r²SCAN run on orthorhombic Zr5AsP4 (space group Immm) finished: E_above_hull = 72 meV/atom, crystal binding energy relative to isolated atoms = 5.95 eV atom⁻¹, N(E_F) = 0.45 per eV per atom, γ_bare = 10.6 mJ/(mol K²), ρ_calc = 5.76 g/cm³
r²SCAN run on rhombohedral FeRh4Ge2 (space group R-3m) finished: E_above_hull = 0.0 meV/atom, crystal binding energy relative to isolated atoms = 5.34 eV atom⁻¹, N(E_F) = 0.29 per eV per atom, γ_bare = 4.83 mJ/(mol K²), ρ_calc = 10.08 g/cm³
r²SCAN run on ZrPt4In (space group Cmcm) finished: E_above_hull = 58 meV/atom, crystal binding energy relative to isolated atoms = 6.03 eV atom⁻¹, N(E_F) = 0.29 per eV per atom, γ_bare = 4.08 mJ/(mol K²), ρ_calc = 15.39 g/cm³, DFT+SOC formation energy = -0.863 eV atom⁻¹
r²SCAN+rVV10 run on Y4BiTe3 (space group I4/mmm) finished: E_above_hull = 18 meV/atom, crystal binding energy relative to isolated atoms = 4.89 eV atom⁻¹, N(E_F) = 0.51 per eV per atom, γ_bare = 9.68 mJ/(mol K²), ρ_calc = 6.68 g/cm³, DFT+SOC formation energy = -1.444 eV atom⁻¹
r²SCAN run on hexagonal Zr6PdAl2 (space group P-62m) finished: E_above_hull = 22 meV/atom, crystal binding energy relative to isolated atoms = 5.46 eV atom⁻¹, N(E_F) = 0.99 per eV per atom, γ_bare = 20.97 mJ/(mol K²), ρ_calc = 6.24 g/cm³
r²SCAN run on hexagonal Hf4AlC2O (space group P-6m2) finished: E_above_hull = 80 meV/atom, crystal binding energy relative to isolated atoms = 7.22 eV atom⁻¹, N(E_F) = 0.28 per eV per atom, γ_bare = 5.28 mJ/(mol K²), ρ_calc = 11.3 g/cm³, DFT+SOC formation energy = -1.329 eV atom⁻¹
r²SCAN run on hexagonal Ni2SbTe (space group P-6m2) finished: E_above_hull = 42 meV/atom, crystal binding energy relative to isolated atoms = 3.73 eV atom⁻¹, N(E_F) = 0.59 per eV per atom, γ_bare = 5.56 mJ/(mol K²), ρ_calc = 8.60 g/cm³, DFT+SOC formation energy = -0.191 eV atom⁻¹
r²SCAN run on LaScAl4 (space group R-3m) finished: E_above_hull = 54 meV/atom, crystal binding energy relative to isolated atoms = 4.20 eV atom⁻¹, N(E_F) = 0.66 per eV per atom, γ_bare = 9.36 mJ/(mol K²), ρ_calc = 3.96 g/cm³
r²SCAN run on tetragonal Zr2V2GeSi (space group P4mm) finished: E_above_hull = 0.0 meV/atom, crystal binding energy relative to isolated atoms = 5.66 eV atom⁻¹, N(E_F) = 0.43 per eV per atom, γ_bare = 6.06 mJ/(mol K²), ρ_calc = 6.40 g/cm³
r²SCAN run on orthorhombic ScNiGa (space group Pnma) finished: E_above_hull = 0.0 meV/atom, crystal binding energy relative to isolated atoms = 4.52 eV atom⁻¹, N(E_F) = 0.58 per eV per atom, γ_bare = 4.08 mJ/(mol K²), ρ_calc = 6.18 g/cm³
r²SCAN+rVV10 run on monoclinic Sn2SbSe6 (space group C2/m) finished: E_above_hull = 21 meV/atom, crystal binding energy relative to isolated atoms = 3.24 eV atom⁻¹, N(E_F) = 0.20 per eV per atom, γ_bare = 4.14 mJ/(mol K²), ρ_calc = 5.80 g/cm³, DFT+SOC formation energy = -0.350 eV atom⁻¹
r²SCAN run on tetragonal Pd6GeBi (space group P4/mmm) finished: E_above_hull = 61 meV/atom, crystal binding energy relative to isolated atoms = 4.12 eV atom⁻¹, N(E_F) = 0.38 per eV per atom, γ_bare = 7.20 mJ/(mol K²), ρ_calc = 11.91 g/cm³, DFT+SOC formation energy = -0.251 eV atom⁻¹
r²SCAN run on orthorhombic FeRh4Zn3 (space group Pmmm) finished: E_above_hull = 13 meV/atom, crystal binding energy relative to isolated atoms = 4.26 eV atom⁻¹, N(E_F) = 0.40 per eV per atom, γ_bare = 7.52 mJ/(mol K²), ρ_calc = 10.34 g/cm³
r²SCAN run on orthorhombic Ba2CaIr4Ge4 (space group Cmcm) finished: E_above_hull = 0.0 meV/atom, crystal binding energy relative to isolated atoms = 5.29 eV atom⁻¹, N(E_F) = 0.46 per eV per atom, γ_bare = 11.8 mJ/(mol K²), ρ_calc = 9.57 g/cm³, DFT+SOC formation energy = -0.711 eV atom⁻¹
r²SCAN run on cubic ThBe13 (space group Fm-3c) finished: E_above_hull = 0.0 meV/atom, crystal binding energy relative to isolated atoms = 4.12 eV atom⁻¹, N(E_F) = 0.17 per eV per atom, γ_bare = 5.6 mJ/(mol K²), ρ_calc = 4.18 g/cm³, DFT+SOC formation energy = -0.170 eV atom⁻¹ [expt.: Sommerfeld coefficient 7.1 mJ/(mol K²) (from the heat capacity), density 4.1 g/cm³ (given as specific gravity)]
r²SCAN+rVV10 run on monoclinic RaAgAmS3 (space group C2/m) finished: E_above_hull = 46 meV/atom, crystal binding energy relative to isolated atoms = 4.45 eV atom⁻¹, N(E_F) = 0.38 per eV per atom, γ_bare = 5.40 mJ/(mol K²), ρ_calc = 7.20 g/cm³, DFT+SOC formation energy = -1.685 eV atom⁻¹
r²SCAN run on tetragonal Ba2ZnIn4Al3 (space group P-4m2) finished: E_above_hull = 24 meV/atom, crystal binding energy relative to isolated atoms = 2.98 eV atom⁻¹, N(E_F) = 0.31 per eV per atom, γ_bare = 7.3 mJ/(mol K²), ρ_calc = 5.55 g/cm³
r²SCAN run on Ta2NiGa3 (space group P63/mmc) finished: E_above_hull = 0.0 meV/atom, crystal binding energy relative to isolated atoms = 5.24 eV atom⁻¹, N(E_F) = 0.32 per eV per atom, γ_bare = 4.56 mJ/(mol K²), ρ_calc = 12.13 g/cm³, DFT+SOC formation energy = -0.389 eV atom⁻¹
r²SCAN run on cubic NbNiRuZn (space group F-43m) finished: E_above_hull = 72 meV/atom, crystal binding energy relative to isolated atoms = 4.95 eV atom⁻¹, N(E_F) = 0.63 per eV per atom, γ_bare = 5.96 mJ/(mol K²), ρ_calc = 9.50 g/cm³
r²SCAN run on monoclinic Ag3Au4Ga2 (space group C2/m) finished: E_above_hull = 15 meV/atom, crystal binding energy relative to isolated atoms = 3.23 eV atom⁻¹, N(E_F) = 0.26 per eV per atom, γ_bare = 5.58 mJ/(mol K²), ρ_calc = 13.44 g/cm³, DFT+SOC formation energy = -0.125 eV atom⁻¹
r²SCAN run on tetragonal Ca2Pd4GeAs3 (space group P-4m2) finished: E_above_hull = 61 meV/atom, crystal binding energy relative to isolated atoms = 4.07 eV atom⁻¹, N(E_F) = 0.49 per eV per atom, γ_bare = 11.6 mJ/(mol K²), ρ_calc = 7.04 g/cm³
r²SCAN run on tetragonal Hf2NiPdCu2In2 (space group P-4m2) finished: E_above_hull = 18 meV/atom, crystal binding energy relative to isolated atoms = 4.67 eV atom⁻¹, N(E_F) = 0.36 per eV per atom, γ_bare = 6.80 mJ/(mol K²), ρ_calc = 11.28 g/cm³, DFT+SOC formation energy = -0.410 eV atom⁻¹
r²SCAN run on orthorhombic Y7SiSe5 (space group Cmcm) finished: E_above_hull = 59 meV/atom, crystal binding energy relative to isolated atoms = 5.25 eV atom⁻¹, N(E_F) = 0.48 per eV per atom, γ_bare = 14.8 mJ/(mol K²), ρ_calc = 5.40 g/cm³
r²SCAN run on Nb14VSn (space group P4/mmm) finished: E_above_hull = 40 meV/atom, crystal binding energy relative to isolated atoms = 6.15 eV atom⁻¹, N(E_F) = 1.12 per eV per atom, γ_bare = 42.2 mJ/(mol K²), ρ_calc = 8.46 g/cm³, DFT+SOC formation energy = -0.025 eV atom⁻¹
r²SCAN run on MnPd5Zn6 (space group Immm) finished: E_above_hull = 7 meV/atom, crystal binding energy relative to isolated atoms = 3.22 eV atom⁻¹, N(E_F) = 0.26 per eV per atom, γ_bare = 7.3 mJ/(mol K²), ρ_calc = 9.65 g/cm³
r²SCAN run on tetragonal VFe2Pd9 (space group P4/mmm) finished: E_above_hull = 8 meV/atom, crystal binding energy relative to isolated atoms = 4.43 eV atom⁻¹, N(E_F) = 0.59 per eV per atom, γ_bare = 16.6 mJ/(mol K²), ρ_calc = 10.74 g/cm³
r²SCAN run on orthorhombic Sc6Ni5Ir (space group Cmmm) finished: E_above_hull = 5 meV/atom, crystal binding energy relative to isolated atoms = 5.13 eV atom⁻¹, N(E_F) = 0.63 per eV per atom, γ_bare = 17.9 mJ/(mol K²), ρ_calc = 6.62 g/cm³, DFT+SOC formation energy = -0.578 eV atom⁻¹
r²SCAN run on MgMnCu4Al2 (space group I41/amd) finished: E_above_hull = 39 meV/atom, crystal binding energy relative to isolated atoms = 3.66 eV atom⁻¹, N(E_F) = 0.26 per eV per atom, γ_bare = 4.96 mJ/(mol K²), ρ_calc = 6.02 g/cm³
r²SCAN run on tetragonal LaYPd5Ga2 (space group P4/mmm) finished: E_above_hull = 73 meV/atom, crystal binding energy relative to isolated atoms = 4.62 eV atom⁻¹, N(E_F) = 0.53 per eV per atom, γ_bare = 11.25 mJ/(mol K²), ρ_calc = 8.97 g/cm³
r²SCAN run on orthorhombic Ca7Sn2GeN2 (space group Cmmm) finished: E_above_hull = 0.0 meV/atom, crystal binding energy relative to isolated atoms = 3.81 eV atom⁻¹, N(E_F) = 0.08 per eV per atom, γ_bare = 2.3 mJ/(mol K²), ρ_calc = 3.66 g/cm³, DFT+SOC formation energy = -0.927 eV atom⁻¹
r²SCAN run on tetragonal CaZn9Al2 (space group I4_1/amd) finished: E_above_hull = 39 meV/atom, crystal binding energy relative to isolated atoms = 2.03 eV atom⁻¹, N(E_F) = 0.27 per eV per atom, γ_bare = 7.6 mJ/(mol K²), ρ_calc = 5.89 g/cm³
r²SCAN run on CsPb2F7 (space group Cmmm) finished: E_above_hull = 85 meV/atom, crystal binding energy relative to isolated atoms = 3.67 eV atom⁻¹, N(E_F) = 0.24 per eV per atom, γ_bare = 5.5 mJ/(mol K²), ρ_calc = 5.97 g/cm³, DFT+SOC formation energy = -2.358 eV atom⁻¹